* BiSe3Sn [P21/m]: r2SCAN+rVV10 heat of formation -0.38 eV atom⁻¹
* La2Ni4BiAs3 [P-4m2]: r2SCAN heat of formation -0.75 eV atom⁻¹
* SnHg3Se2Te2 [Cmm2]: LDA (remark: doubtful: it relaxed to a cell whose proportions differ from the given one's by over 8%) heat of formation -0.15 eV atom⁻¹
* BaLaFeTiO6 [F-43m]: r2SCAN+U heat of formation -3.08 eV atom⁻¹
* CdMgSe2Te4Zn4 [C222]: r2SCAN heat of formation -0.70 eV atom⁻¹
* O6Pb2PuRb [R3]: r2SCAN heat of formation -1.85 eV atom⁻¹
* AuPtSn2Sr [P4/nmm]: r2SCAN heat of formation -0.75 eV atom⁻¹
* In2Pb [C2/m]: PET-MAD-S 1.6 (machine-learned potential) heat of formation 0.01 eV atom⁻¹
* Ca2In2O5 [Pnma]: r2SCAN heat of formation -2.41 eV atom⁻¹
* GaGe2Sc [P4/mmm]: r2SCAN heat of formation -0.34 eV atom⁻¹
* CaHfO [P-3m1]: r2SCAN heat of formation -2.10 eV atom⁻¹
* Li3Se4V [I-42m]: r2SCAN heat of formation -1.08 eV atom⁻¹
* HfNiIr [Cmcm]: r2SCAN heat of formation -0.70 eV atom⁻¹
* La8PdRh5 [I-4]: r2SCAN heat of formation -0.75 eV atom⁻¹
* C3In3Mo2V4 [C2/c]: r2SCAN heat of formation -0.31 eV atom⁻¹
* BiO2Y2 [I4/mmm]: SevenNet-0 (machine-learned potential) heat of formation -2.71 eV atom⁻¹
* K2Mg2O4Zn [C2/c]: r2SCAN heat of formation -2.10 eV atom⁻¹
* Zr4Ir7Ge6 [Im-3m]: LDA (remark: doubtful: it includes the strain energy of another functional's geometry) heat of formation -0.82 eV atom⁻¹
* AuC2Hf4Si [P-6m2]: r2SCAN heat of formation -0.82 eV atom⁻¹
* Ag2CdSnSeS3 [Pm]: PBEsol heat of formation -0.28 eV atom⁻¹
* FSe [P1]: r2SCAN+rVV10 heat of formation -1.05 eV atom⁻¹
* BSr2 [P63/mmc]: r2SCAN heat of formation -0.03 eV atom⁻¹
* CrPtF6 [P-31c]: PBEsol heat of formation -1.80 eV atom⁻¹
* zinc-blende BN: r2SCAN+rVV10 heat of formation -1.39 eV atom⁻¹ [experiment: formation enthalpy = -266.9 kJ/mol (powder, 298.15 K, fluorine bomb calorimetry)]
* BiSbTeSe2 [R3m]: revPBE (remark: it relaxed far from the starting structure) heat of formation -0.28 eV atom⁻¹
* BiF4Fe [P4/nnc]: r2SCAN heat of formation -2.15 eV atom⁻¹
* Cu2GeNiP4 [I4/mmm]: r2SCAN+rVV10 heat of formation 0.11 eV atom⁻¹
* IrI2Cl [C2/m]: r2SCAN+rVV10 heat of formation -0.37 eV atom⁻¹
* LaMnN3 [C2/m]: r2SCAN heat of formation -0.85 eV atom⁻¹
* BGaP2Si4 [I-4]: PET-MAD-S 1.6 (machine-learned potential) heat of formation -0.07 eV atom⁻¹
* C16H17NO4 [P21]: r2SCAN+rVV10 heat of formation -0.24 eV atom⁻¹
* Rh8Ag [I4/mmm]: optPBE-vdW heat of formation 0.25 eV atom⁻¹